Compound & Symmetry & System & Functional & Remark & Result & experiment \\
\hline
Nb4C2SeSTe2 & Cm & +1% biaxial strain in the (100) plane & r2SCAN+D3(BJ) & - & energy relative to the unstrained cell 3.099 meV/atom; mean in-plane stress, positive in tension 2.769 GPa & - \\
LiMn3Te4 (lithium manganese telluride) & P-43m & - & r²SCAN & - & net moment 1.75 μB per atom & - \\
zinc tin phosphide (110) deposited on copper(I) bromide (110) & - & - & HSE06 & not checked against measurements & valence offset (film less substrate) 0.07 eV; conduction offset (film less substrate) -0.38 eV & - \\
InSiTe3 & C2/m & at 300 kelvin & r2SCAN+rVV10 & - & median speed (heat carriers along the worst direction) 1.4 km/s; median lifetime (heat carriers along the worst direction) 83 ps & - \\
Tl3AsSe4 & Pnma & - & HSEsol & - & calculated band gap 1.33 eV & - \\
Cu3Ga intermetallic & Pm-3m & - & optB88-vdW & - & volume 12.7 Å³ per atom & - \\
CsCdCoH6 (cesium cadmium cobalt hydride) & P312 & at p = 9 GPa & MN12-L & - & calculated smallest direct gap 2.056 eV & - \\
Ga2Al3P2Sb3 & R3m & neutral phosphorus-site vacancy (VP) (site 2 of 2), calculated in a cell of 40 atoms & r2SCAN+D3(BJ) & doubtful: the moment doesn't fit the electron count, so bands are partly filled on this k-mesh & net spin moment of the cell 0.592 μB; largest spin moment on one atom 0.081 μB & - \\
Y4Pt2O (yttrium platinum oxide) & P21/m & - & r²SCAN & - & interband ε2 (0.5 eV) 73; interband ε2 (0.75 eV) 45; interband ε2 (1 eV) 28; interband ε2 (1.25 eV) 23; interband ε2 (1.5 eV) 17; interband ε2 (2 eV) 11 & - \\
Mn5CrO12 (manganese chromium oxide) & C2/m & - & r2SCAN+U+rVV10 & without LO-TO splitting & top optical phonon 650 cm⁻¹ & - \\
I41md NbP(103) on Fm-3m CaF2(111) & - & - & r2SCAN+rVV10 & - & shortest distance across 2.10 Å; interface dipole 1.26 eV & - \\
Nb2Mn4Al3C3 (niobium manganese aluminum carbide) & Cmcm & - & r²SCAN & - & largest atomic moment 2.18 μB; magnetisation 0.00 T; size of the spin polarisation at Fermi level 0.00 %; lead of parallel spins over the best other order -36 meV per magnetic atom & - \\
Ba2CdF6 & Immm & - & r²SCAN & - & energy above hull 54 meV/atom; cohesive energy 4.72 eV/atom; density 5.33 g/cm³ & - \\
RbHoSe4 (rubidium holmium selenide) & P4/nbm & - & r2SCAN+rVV10 & - & hole mass (in the ab plane) 0.30 m_e & - \\
VBr2 (vanadium bromide) & P-3m1 & at 600 kelvin & r2SCAN+U+rVV10 & - & lattice thermal conductivity (a) 5.9 W/(m K); lattice thermal conductivity (b) 5.9 W/(m K); lattice thermal conductivity (c) 0.60 W/(m K) & - \\
Sr4Pt3Zn & Pmm2 & - & r²SCAN & - & elastic constant (C44) 23.5 GPa; elastic constant (C55) 22.2 GPa; elastic constant (C66) 27.2 GPa & - \\
CaRhAs2 (calcium rhodium arsenide) & I4/mmm & - & r²SCAN & - & states at the Fermi level 0.45 per eV per atom & - \\
Sc3ZrIn intermetallic & C2/m & - & r²SCAN & - & electrons per atom (filled shells, In 5p) 2.7; band centre from the Fermi level (filled shells, In 5p) -2.07 eV & - \\
PrMg2(111)/actinium dihydride (111) interface & - & - & r2SCAN+rVV10 & - & work of separation 1.12 J/m²; shortest distance across 2.13 Å; contact potential 1.47 eV & - \\
δ-NbNi3 & - & - & PBEsol & - & lattice constant a 4.198 Å; lattice constant b 5.049 Å; lattice constant c 4.497 Å & a = 4.26, b = 5.116, c = 4.565 Å (diffraction, on the paper's own axes) \\
dolomite-type MgSn(BO3)2 & - & antimony substitutional on tin (SbSn) & r2SCAN with HSE06 band edges & - & zero phonon line (hole capture at charge -1) 3.94 eV; relaxation energy (hole capture at charge -1) 1.24 eV; mean phonon energy (hole capture at charge -1) 82 meV; lower bound on the Huang Rhys factor (hole capture at charge -1) 15.1; classical barrier to nonradiative capture (hole capture at charge -1) 1.46 eV; emission peak if radiative (hole capture at charge -1) 2.70 eV & - \\
BiCuSnS4 (bismuth copper tin sulfide) & Imma & at 300 kelvin & r²SCAN & - & median free path (heat carriers) 45 nm; median speed (heat carriers) 1.9 km/s; median lifetime (heat carriers) 21 ps & - \\
Ca2As (calcium arsenide) & I4/mmm & - & r2SCAN+SOC & The undoped crystal's own electrons and holes change the coefficient by 10 μV/K or more up to 10²¹ per cm³ at 300 K, up to 10²¹ at 600 K and up to 10²¹ at 900 K, and the second set's often at heavier doping and lower temperature too. Those values, of which some even have their sign reversed, hang on the overlap, and on giving electrons and holes the same relaxation time. r2SCAN can close a real gap. HSE06 gives these bands a gap of 0.39 eV & undoped Seebeck coefficient (300 K) -16 μV/K; undoped Seebeck coefficient (600 K) -25 μV/K; undoped Seebeck coefficient (900 K) -34 μV/K & - \\
CuCoGaO4 (copper cobalt gallium oxide) & Imma & rhodium substitutional on cobalt (RhCo), 1/4 substitution & r2SCAN+rVV10 & not the ground state; doubtful & substitution energy 2.94 eV & - \\
LaSeS5 & P1 & - & r2SCAN+rVV10 & - & bulk modulus 22 GPa & - \\
Ni2SbSe3 & R-3m & - & r2SCAN+rVV10 & - & net moment 0.00 μB per atom & - \\
C12H14Br2N2Zn & C2/c & - & r2SCAN+rVV10 & - & hole mass (along b) 1.8 m_e; hole mass (at 3° from the normal to the bc plane) 9.6 m_e & - \\
VPd6Sn intermetallic & P4/mmm & - & r²SCAN & - & shear modulus 69.7 GPa; Young's modulus 184 GPa; Poisson ratio 0.32; density 11 g/cm³; hydrostatic bulk modulus 174 GPa; universal anisotropy index 0.30 & - \\
ZnNiAlO4 (zinc nickel aluminum oxide) & C2/c & at 300 kelvin & r2SCAN+U & - & lattice thermal conductivity 26 W/(m K); isotopically pure lattice thermal conductivity 27 W/(m K); lattice thermal conductivity in 100 nm grains 12 W/(m K); lattice thermal diffusivity 8.4 mm²/s; isochoric heat capacity 3.07 MJ/(m³ K); heat capacity weighted anharmonic linewidth percent of frequency 0.88 & - \\
C7H8CuIN2O & P-1 & (001) facet, terminated by H over H (out of CH), a half layer of C, C (out of CH), 2 H, C and H, from the bulk band edges & HSE06 & - & surface ionization energy 4.57 eV & - \\
ZnGaAlTe4 (zinc gallium aluminum telluride) & I-4 & at 300 kelvin & r2SCAN+rVV10 & - & lattice thermal conductivity within one 100 nm grain (a) 2.9 W/(m K); lattice thermal conductivity within one 100 nm grain (b) 2.9 W/(m K); lattice thermal conductivity within one 100 nm grain (c) 3.1 W/(m K) & - \\
SrI2·6H2O & P321 & - & r2SCAN+rVV10 & - & energy above hull 0.0 meV/atom; cohesive energy 3.60 eV/atom; density 2.83 g/cm³; formation energy with spin-orbit coupling -1.222 eV/atom & density 2.67 g/cm³ (hexagonal, single crystal), formation enthalpy -571.2 kcal/mol for SrI2(H2O)6 (single crystal, 298 K) \\